DFT results

GaN (R3m) by DFT-r2SCAN => calculated electronic band gap 2.29 eV [experiment: GaN (wurtzite, P63mc): band gap 3.5 eV]
NbWSi2C4 (P3m1) by DFT-HSE06 => density of states within about 0.2 eV of the Fermi energy 0.245 states/eV per atom
Ir3 La2 Ru1 Sb4 (P-4m2), 99Ru Mössbauer parameters by DFT-r2SCAN => δ(Ru) relative to metallic Ru -0.69 mm/s, eQV_zz(Ru) -0.63 mm/s, electric field gradient V<sub>zz</sub> at Ru -8.12 ×10²¹ V/m², EFG asymmetry (Ru) 0.00
Rh2CuSn4 (R-3m) by DFT-r2SCAN => E<sub>form</sub> -0.29 eV/atom
Cd1 In1 Ti10 (C2/m), -2% uniaxial strain along [100] by PET-OMAD-S (machine-learned potential) (remark: doubtful: it relaxed to a cell whose proportions differ from the given one's by over 8%; without LO-TO splitting) => highest Γ-point phonon frequency 265 cm⁻¹
B1 Sn1 Zr3 (Cmcm) by DFT-r2SCAN => E<sub>form</sub> -0.63 eV/atom
Ac1 Ir1 Zn1 (P6<sub>3</sub>/mmc) by DFT-r2SCAN => N_6d(E<sub>F</sub>) of Ac in states/(eV·Ac atom) 0.80, N_5f(E<sub>F</sub>) of Ac in states/(eV·Ac atom) 0.11, N_5d(E<sub>F</sub>) of Ir in states/(eV·Ir atom) 0.31, N_3d(E<sub>F</sub>) of Zn in states/(eV·Zn atom) 0.011
Cd1 O3 Sn1 (R3c) by DFT-PBEsol (remark: without LO-TO splitting) => highest Γ-point phonon frequency 676 cm⁻¹
Bi1 Cu2 La1 O2 Se2 (P4mm), nitrogen-on-oxygen substitution, in the growth that favours it most by r2SCAN with HSE06 band edges => defect formation energy E^f for a mid-gap Fermi level 2.74 eV
Ba4 O8 Sr2 Zr1 (I4/mmm) by r2SCAN+D3(BJ) => maximum phonon frequency at Γ (simulation cell) 558.2 cm⁻¹, mixing enthalpy with respect to Fm-3m Sr<sub>6</sub>ZrO<sub>8</sub> and Fm-3m Ba<sub>6</sub>ZrO<sub>8</sub> 33.41 meV atom⁻¹
Fe1 Mg1 Sc2 (P4/mmm) by DFT-r2SCAN => J<sub>s</sub> 0.14 T, spin polarisation at the Fermi level -17 %
P4 Pd1 Si3 (I-42m) by r2SCAN shifted to the HSE06 gap => RI (long-wavelength limit) 3.84, ε<sub>∞</sub> 14.7, n(589 nm) 4.81, static electronic birefringence 0.168, refractive-index anisotropy at 589 nm 0.571, lowest photon energy with direct absorption coefficient α<sub>dir</sub> ≥ 1 μm⁻¹ 1.46 eV
Mg5 Ni2 Sb2 Te4 Zn1 (R3m) by r2SCAN+rVV10 => G 32 GPa, E-modulus 83 GPa
B3 O9 Rb1 Zn4 (P2/c), interstitial hydrogen, in the growth that favours it most by r2SCAN with HSE06 band edges => E<sub>form</sub> at the VBM (q = +1) -1.77 eV, E<sub>form</sub> at the VBM (q = -1) 5.37 eV
Cr1 Na3 O8 Sc3 (R-3m) by r2SCAN+U => electric field gradient V<sub>zz</sub> at Na -1.10 ×10²¹ V/m², EFG asymmetry (Na) 0.07, magnitude of C<sub>Q</sub>(Na) 2.76 MHz, highest zero-field quadrupole resonance frequency of the Na nuclei 1.38 MHz, electric field gradient V<sub>zz</sub> at Sc 3.95 ×10²¹ V/m², EFG asymmetry (Sc) 0.01
Cl3 Ga1 (C2/m) by r2SCANh => calculated minimum direct energy gap 5.68 eV
SrMg2Ga2N4 (Cm) by DFT-r2SCAN => mean phonon frequency ⟨ω⟩ for Sr atoms 124 cm⁻¹, mean phonon frequency ⟨ω⟩ for Mg atoms 349 cm⁻¹, mean phonon frequency ⟨ω⟩ for Ga atoms 226 cm⁻¹, mean phonon frequency ⟨ω⟩ for N atoms 495 cm⁻¹
Br2 Cl1 Mg1 Tl1 (P4/mmm) by r2SCAN+rVV10 => atomic volume 27.2 Å³/atom
Cd1 Te3 Zn2 (Cc) by r2SCAN+rVV10 and r2SCAN => Frohlich constant for electrons 0.261, polaron binding energy E<sub>pol</sub> (electron) 6.1 meV, polaronic electron mass 0.11 mₑ, valence-band Fröhlich constant 0.567, h⁺ polaron binding energy 13 meV
Ba1 F12 Mn3 Rb4 (Im-3m) by r2SCAN+U => E<sub>hull</sub> 77 meV atom⁻¹, mass density 4.12 g/cm³
Cu1 In1 Se3 Ti1 (Cmcm) by DFT-r2SCAN => G 22.9 GPa, E-modulus 57.4 GPa, transverse contraction ratio 0.25, mass density 5.93 g/cm³, incompressibility K 35.6 GPa, A<sub>U</sub> 1.7
H1 K1 O6 P1 V1 (Pbca) by r2SCAN shifted to the HSE06 gap => refractive index at 589 nm for light polarized along a 1.95, refractive index n<sub>b</sub> at 589 nm 1.83, n<sub>c</sub>(589 nm) 1.76
Au1 Nb1 (Cmme) by DFT-r2SCAN => magnetization M 0.00 μ_B/atom
Cd3Te2Se (Imm2), temperature: 600, bands: hse06, carriers: holes, doping: 19 by phonons at Γ and the response to a field (r2SCAN+rVV10) => ε<sub>s</sub> (AMSET input) 10.4, effective POP energy 22 meV
Cu1 Dy2 S1 (Cmcm) by DFT-r2SCAN => 300 K resistivity of 8-nm-wide square nanowires from r2SCAN, corrected for spin-orbit interaction where applicable 40.0 μΩ·cm, τ<sub>Drude</sub> (300 K, r2SCAN, SOC-corrected where applicable) 10.9 fs, r2SCAN Ziman electron-phonon resistivity at 77 K, SOC-corrected where applicable 7.02 μΩ·cm, r2SCAN plasma frequency 3.51 eV, phonon-limited TCR at 300 K (r2SCAN, including any SOC correction) 0.351 % per K, maximum-to-minimum directional resistivity ratio from r2SCAN with any spin-orbit coupling correction 4.07
La1 Ni1 Si1 (P2<sub>1</sub>/c) by DFT-r2SCAN => density of states at the Fermi level 0.71 per eV per atom
Ba<sub>2</sub>ZnBi<sub>2</sub> (110) (Ibam)/InSe (0001) (R3m) heterointerface by r2SCAN+rVV10 with HSE06 band edges => valence-band offset (Ba<sub>2</sub>ZnBi<sub>2</sub> minus InSe) 1.96 eV, conduction-band offset (Ba<sub>2</sub>ZnBi<sub>2</sub> minus InSe) 0.869 eV
matlockite-type BaClF (P4/nmm), at 300 K by DFT-r2SCAN => ω at 50% κ<sub>ph</sub> accumulation (100 nm grains) 62 cm⁻¹, ω at 90% κ<sub>ph</sub> accumulation (100 nm grains) 157 cm⁻¹
Rh5 Sc1 (Cmmm) by DFT-r2SCAN => mean Bader effective charge Q<sub>B</sub> of Sc 1.60 e, mean Bader effective charge Q<sub>B</sub> of Rh -0.32 e
O6 Pb2 Ti1 V1 (P4mm) by r2SCAN+U => bulk modulus B 71 GPa
MgCd (Pmma) by r2SCAN+rVV10 => magnetization M 0.00 μ_B/atom
Fe5 Ga1 Ir6 (Cmmm) by DFT-r2SCAN => N_3d(E<sub>F</sub>) of Fe in states/(eV·Fe atom) 0.26, N_5d(E<sub>F</sub>) of Ir in states/(eV·Ir atom) 0.25, N_4s(E<sub>F</sub>) of Ga in states/(eV·Ga atom) 0.004, N_4p(E<sub>F</sub>) of Ga in states/(eV·Ga atom) 0.018